Simulation summary

Task: estimate the DFT-HSE06 result for Ba3Al2N4 (Pnna).
Answer: volume per atom 18 Å³ per atom

Q: What does r2SCAN+U give for Ti4O7 (P1)?
A: The volume per atom is 11 Å³ per atom.
As measured, Ti4O7 (P-1) has a volume of 10.57 Å³/atom (diffraction).